Calculated properties

Within r²SCAN, O6RaSnW (P21/m, #11) is found to have an energy of formation of -2.4 eV/atom. Within r²SCAN, Sc4Co3Ga (P4/mmm) is found to have an energy of formation of -0.4 eV/atom. Within LAK, CuNiZr4 (P4/mmm, #123) (remark: doubtful: it includes the strain energy of another functional's geometry) is found to have an energy of formation of -0.1 eV/atom. As8ScTi7 (Cm, #8) was studied in GGA-PBEsol, where its energy of formation equals -1.0 eV/atom. O4SbTa (Cmc21, #36) was studied in GGA-PBEsol, where its energy of formation equals -2.2 eV/atom. MgS6Ta3 (P6322, #182) was studied in r²SCAN, where its energy of formation equals -1.4 eV/atom. La2Ir2Zn (C2/c) was studied in r²SCAN, where its energy of formation equals -0.7 eV/atom. Within r2SCAN+U, CuO4V2 (C2/c, #15) is found to have an energy of formation of -2.0 eV/atom. SrAuZn (Pnma) was studied in GGA-PBEsol, where its energy of formation equals -0.6 eV/atom. Within HSEsol, Al4Ga3I16Tl (P2, #3) is found to have an energy of formation of -0.7 eV/atom. Ga3In2P3Se2Te (Pmm2, #25) was studied in MS0, where its energy of formation equals -0.4 eV/atom. Au3CaPt2 (P6/mmm, #191) was studied in r²SCAN, where its energy of formation equals -0.4 eV/atom. Within r2SCAN+rVV10, BiPbSc3Te (P63mc, #186) is found to have an energy of formation of -0.9 eV/atom. Within r²SCAN, ordered AuIn0.75Ga0.25 (P2/c, #13) is found to have an energy of formation of -0.2 eV/atom. Within GGA-PBEsol, ILiO6Sr2 (R-3, #148) is found to have an energy of formation of -2.0 eV/atom. Within r²SCAN, AgPdSe2 (R-3m, #166) is found to have an energy of formation of -0.2 eV/atom. Within r²SCAN, C2RhSr2 (P-3m1, #164) is found to have an energy of formation of -0.3 eV/atom. Within r²SCAN, B8CoV (P21212, #18) is found to have an energy of formation of -0.2 eV/atom. Within r2SCAN+rVV10, Ba2AlSbTe5 (Pnma) is found to have an energy of formation of -1.2 eV/atom. IrNiY (Imma, #74) was studied in r²SCAN, where its energy of formation equals -0.7 eV/atom. ordered Al0.75Ga0.25Te (Pm-3m, #221) was studied in GGA-PBEsol, where its energy of formation equals -0.2 eV/atom. Within r²SCAN, In2O3W (Cmcm, #63) is found to have an energy of formation of -1.5 eV/atom. RhZnSn (F-43m) was studied in PET-OMAD-S (machine-learned potential), where its energy of formation equals -0.3 eV/atom. Within r²SCAN, N4Sc5 (R-3m, #166) is found to have an energy of formation of -1.9 eV/atom. BaPdSe3Th (Cmcm, #63) was studied in r2SCAN+rVV10, where its energy of formation equals -1.9 eV/atom. Within r2SCAN+U, CoCs2O6Te (C2/m, #12) is found to have an energy of formation of -1.4 eV/atom. Fe6PdPt (P-6m2, #187) was studied in MACE-MPA-0 (machine-learned potential), where its energy of formation equals 0.0 eV/atom. In2OY4 (I4/mmm, #139) was studied in r²SCAN, where its energy of formation equals -1.3 eV/atom. Within r2SCAN+rVV10, Br6NaPRb2 (Fm-3m, #225) is found to have an energy of formation of -1.3 eV/atom. Within MACE-MPA-0 (machine-learned potential), TaVMo (P4/nmm) is found to have an energy of formation of -0.1 eV/atom. BiGaGe2Te5 (R3m, #160) was studied in rVV10, where its energy of formation equals -0.1 eV/atom. When ZrCo (Pm-3m) is measured, the formation enthalpy is -71.6 kJ/mol (298 K, direct synthesis calorimetry). Within r²SCAN, CsCl-type zirconium cobalt is found to have an energy of formation of -0.3 eV/atom.